First-principles data

[PBE0] trigonal ordered Hg0.5Cd0.5Se0.25Te0.75 in P3m1: calculated band gap = 0.93 eV
[G0W0 from r2SCAN] zinc-blende aluminum monophosphide in F-43m, using the r²SCAN-relaxed structure: calculated band gap = 2.72 eV; vs lab value: band gap = 2.45 eV (300 K, indirect absorption edge)